Calculated properties

crystal & space group & theory & K0 [GPa] & measured \\
\hline
ZnBeTe2 & R3m & r2SCAN+rVV10 & 56 & - \\
Mg2Ir2Ga3 intermetallic & C2/m & r²SCAN & 103 & - \\
V2Ir9Pt & P4/mmm & r²SCAN & 345 & - \\
VPdGe & Pnma & GGA-PBEsol & 162 & - \\
Ta2MoIr & Fm-3m & r²SCAN & 271 & - \\
Cd2SnGeAs4 & I-4 & r2SCAN+rVV10 & 61 & - \\
Y2MnGe2 (yttrium manganese germanide) & C2/m & r²SCAN & 83 & - \\
Nb6AgAu3 intermetallic & Amm2 & PET-OMat-S (machine-learned potential) & 157 & - \\
ordered Hf0.25Zr0.5Ti0.25O2 & Cmmm & PET-OMAD-S (machine-learned potential) & 209 & - \\
CoNi2CuN & P4/mmm & r²SCAN & 214 & - \\
Fe7Ni intermetallic & I4/mmm & r²SCAN & 189 & - \\
Y3Co2Ga4 & C2/m & r²SCAN & 83 & - \\
HfRh2Co intermetallic & P4/mmm & HSE & 201 & - \\
Sc2AsS & R-3m & r²SCAN & 96 & - \\
SiSb & R3m & DFT-LDA & 34 & - \\
BaInO3 & Pm-3m & r²SCAN & 118 & - \\
K2Se2O7 & C2/c & r²SCAN & 26 & - \\
HfTi2Ag2NiAl3 & Amm2 & MACE-MPA-0 (machine-learned potential) & 113 & - \\
Mg2PdF8 (magnesium palladium fluoride) & C2/m & r²SCAN & 78 & - \\
rock-salt MgS & Fm-3m & vdW-DF-cx & 76 & bulk modulus 78.9 GPa (powder, high-pressure equation of state) \\
FeGeO & Amm2 & r²SCAN & 93 & - \\
La2YGa4 intermetallic & Immm & r²SCAN & 57 & - \\
Sc3NiZn2 intermetallic & P4/mmm & GGA-PBEsol & 93 & - \\
chalcopyrite AuInTe2 & - & r²SCAN & 49 & - \\